With r2SCAN with HSE06 band edges, we obtain for the arsenic vacancy in As4 Ba1 Mg5 (space group #164) (Wyckoff 2d, x = 1/3, y = 2/3, z = 0.39, chemical potentials most favourable to this defect) (remark: further charges may be stable) a formation energy with the Fermi level at midgap of 1.00 eV.
With r2SCAN with spin–orbit coupling, we obtain for Ac1 F4 Rb1 (space group #123) a valence-band spin-splitting energy of 0.00 meV, a k-linear spin-splitting coefficient of the valence band of 0.00 eV Å, a conduction-band spin splitting Δ_c of 0.00 meV and a coefficient α of the linear-in-k spin splitting in the conduction band of 0.00 eV Å.
Calculations on Al1 As1 S3 (space group #12) with r2SCAN+rVV10 yield a volume per atom of 23.1 A^3/atom.
With r2SCAN+U+rVV10 and HSE06, we obtain for F8 O1 W2 (space group #1) (remark: signs depend on the cell's orientation) a piezoelectric constant e21 of 0.03 C/m², a piezoelectric constant e22 of -0.04 C/m², a piezoelectric constant e23 of 0.03 C/m², a piezoelectric constant e24 of -0.02 C/m², a piezoelectric constant e25 of -0.01 C/m² and a piezoelectric constant e26 of -0.02 C/m².
With DFT-r2SCAN, we obtain for Y2Zr4Al3C3 (space group C2/c) a centroid of the occupied C 2p PDOS (E_F = 0) of -2.74 eV.
Calculations on Ba4Y2Cu5FeO14 (space group Cmmm) with r2SCAN+U yield a maximum spin moment within an atomic sphere of 2.67 μ_B.
With DFT-r2SCAN, we obtain for BaHgO2 (space group R-3m) a frequency of the highest phonon mode of 708 cm⁻¹, a frequency of the uppermost LO branch as q → 0 of 707 cm⁻¹, a mean phonon frequency of 222 cm⁻¹, an equivalent Debye temperature for the first phonon frequency moment of 426 K, a largest gap in the phonon spectrum of 279 cm⁻¹ and a vibrational energy at 0 K of 41.3 meV/atom.
Calculations on W3Ni2Ir2 (space group Cmmm) with DFT-r2SCAN yield a reflectivity at 450 nm of 61 %, a reflectivity at 550 nm of 61 %, a reflectivity at 633 nm of 62 % and a reflectivity at 650 nm of 62 %.
With r2SCAN+rVV10 with HSE06 band edges, we obtain for Li on Tl's site in LiTlS (space group P4/nmm) (in the growth that favours it most) a formation energy with the Fermi level at midgap of 0.72 eV.
With r2SCAN with HSE06 band edges, we obtain for substitutional chromium on the germanium site in Ba1 F6 Ge1 (space group #166) (remark: Its formation energy is below zero at every Fermi level, so either the crystal takes up this defect in bulk, or a competing phase that would limit it isn't listed) a zero-phonon line for electron capture in charge state 0 of 4.43 eV, a relaxation energy E_rel (electron capture, initial charge 0) of 1.44 eV, an average vibrational quantum for electron capture by a centre of charge 0 of 65 meV, a lower limit of the Huang-Rhys parameter for electron capture at q = 0 of 22.0, a classical ΔE_b for nonradiative electron capture at charge 0 of 1.55 eV and a vertical emission energy for radiative electron capture by the 0 state of 2.99 eV.
Calculations on Br6 Hg2 Li1 Tl1 (space group #15) with r2SCAN+rVV10 yield an occupation n_6s per Tl atom of 2.0, a band center ε_6s − E_VBM of occupied Tl states of -3.36 eV, an occupation n_6p per Tl atom of 0.9, an occupation n_5d per Hg atom of 10, a band center ε_5d − E_VBM of occupied Hg states of -6.10 eV and an occupation n_4p per Br atom of 5.5.
With r2SCAN+rVV10, we obtain for Re4S2Te3Se3 (space group Pm) an average Re-site bond length (6 nearest neighbors) of 2.573 Å.
Calculations on In4 N5 Sc1 (space group #119) with PET-OMat-S+D3(BJ) (machine-learned potential) (remark: without LO-TO splitting) yield a highest-frequency Γ mode without LO–TO splitting of 604 cm⁻¹.
Calculations on the Cu2MgSiS4(110) (Pmn21)/RuSb2(010) (Pnnm) interface with r2SCAN+rVV10 yield an ideal work of separation (W_sep) of 0.44 J m-2, a minimum interfacial distance of 2.59 Å and an interface dipole potential of -0.41 eV.
With DFT-HSE06, we obtain for holes in Na1 S2 Tm1 (space group #166) a highest power factor normalised by the relaxation time at 300 K of 15 ×10¹⁰ W/(m K² s), a highest power factor normalised by the relaxation time at 600 K of 41 ×10¹⁰ W/(m K² s) and a highest power factor normalised by the relaxation time at 900 K of 66 ×10¹⁰ W/(m K² s).
Calculations on BaMg(CO3)2 (space group R-3m) with DFT-r2SCAN yield a volume per atom of 12.1 A^3/atom. In experiments on BaMg(CO3)2 (R-3m), the volume is 12.21 Å³/atom (diffraction).
With SevenNet-l3i5 (machine-learned potential), we obtain for Hf2CSb (space group P63/mmc) (remark: doubtful: it relaxed to a cell whose proportions differ from the given one's by over 8%) a minimum optical phonon frequency ω_min at the Γ point (imaginary modes negative) of 34.52 cm⁻¹.
Calculations on K3VTe2Se2 (space group Fmm2) with r2SCAN+rVV10 yield a nearest-neighbour V–Se distance of 2.25 Å, a nearest-neighbour V–Te distance of 2.54 Å and a nearest-neighbour K–Se distance of 3.24 Å.
Calculations on C4H16B5NO11 (space group P1) (-1.5% biaxial strain in the (001) plane) with HSE06+D3 yield a computed bandgap of 7.26 eV.
Calculations on a neutral Al vacancy in ZnGaAlO4 (space group Imma) (Al-rich) with DFT-r2SCAN yield an unrelaxed formation energy E_f of 13.94 eV and a total magnetic moment change ΔM of 3 μ_B.
Calculations on RbSrNbO4 (space group P21/m) with DFT-r2SCAN yield a hole effective mass along the b axis of 1.6 m_e.
Calculations on As1 Cu14 Zn1 (space group #38) with DFT-r2SCAN yield an occupation n_3d per Cu atom of 9.8, a centroid of the occupied Cu 3d PDOS (E_F = 0) of -3.07 eV, an occupation n_3d per Zn atom of 10, a centroid of the occupied Zn 3d PDOS (E_F = 0) of -7.99 eV, an occupation n_4s per As atom of 1.8 and a centroid of the occupied As 4s PDOS (E_F = 0) of -11.70 eV.
With DFT-r2SCAN, we obtain for a (013) slab of As2 Ni1 Zr3 (space group #62) (spin-paired calculation) a work function of 3.82 eV.
With r2SCAN with HSE06 band edges, we obtain for substitutional tin on the bismuth site in Bi2 O5 Sr2 (space group #11) (Wyckoff position 2e (0.62, 0.25, 0.04), at the chemical potential limit most favorable to the defect) a formation energy with the Fermi level at midgap of 1.17 eV.
Calculations on O1 Rb4 Se1 (space group #70) with r2SCAN+rVV10 yield a convex hull distance ΔE_hull of 74 meV/atom, a cohesive energy per atom of 2.61 eV per atom and a theoretical density of 3.59 g/cm3.
Calculations on F3 Ge1 K1 (space group #11) with r2SCAN+rVV10 yield a convex hull distance ΔE_hull of 85 meV/atom, a cohesive energy per atom of 4.19 eV per atom and a theoretical density of 3.19 g/cm3.
Calculations on Cs6 Ga1 K3 Sb4 (space group #194) (T = 300 K) with r2SCAN+rVV10 yield a frequency ω at which the normalized cumulative κ_L reaches 50% of 23 cm⁻¹ and a frequency ω at which the normalized cumulative κ_L reaches 90% of 62 cm⁻¹.
Calculations on In5 Rh2 Sc4 (space group #10) with DFT-r2SCAN yield a stiffness coefficient c46 of 5.1 GPa.
Calculations on Tl2BiScS4 (space group P2/m) with r2SCAN shifted to the HSE06 gap with spin–orbit coupling yield a long-wavelength limit of the optical refractive index n_∞ of 3.34, an electronic part of the relative permittivity (ε_el) of 11.1, a refractive index n (λ = 589 nm) of 3.98, a zero-frequency electronic birefringence Δn(0) of 0.130, an optical birefringence at 589 nm of 0.358 and a direct optical absorption onset E_onset at 1 μm⁻¹ of 1.32 eV.
With PBEsol+DMFT, we obtain for Co4Ga (space group I4/m) (-3.6% biaxial strain in the (001) plane) a largest paramagnetic-state d-shell local moment at long times of 0.545 μ_B, a max. d-shell μ_inst of 1.514 μ_B and a m*/m_band of 1.913.
Calculations on K2HF (space group R-3m) with DFT-r2SCAN yield a hole effective mass m_h* harmonically averaged over directions of 4.330 m_e.
Calculations on Ba2 Ce1 P4 Pa1 (space group #10) with r2SCAN+rVV10 yield a bulk resistivity times mean free path along the axis where the product is largest of 123 ×10⁻¹⁶ Ω m² and a degree of transport spin polarisation of -17 %.